Computed values

When SrCu2F8 [C2/m] is calculated with r2SCAN+rVV10 (remark: without LO-TO splitting), the top optical phonon is 674 cm-1. When In2Ga2NSb3 [P3m1] is calculated with PBEsol (remark: without LO-TO splitting), the top optical phonon is 520 cm-1. We ran HSE06+D3(BJ) on 1T-tantalum disulfide (remark: without LO-TO splitting) and found that its top optical phonon is 400 cm-1. When TaS2 (2H, P63/mmc) is measured, the highest zone-centre phonon is 400 cm⁻¹ (Raman spectroscopy). We ran PBEsol on Sr2NiCuP2 [P-6m2] (remark: without LO-TO splitting) and found that its top optical phonon is 311 cm-1.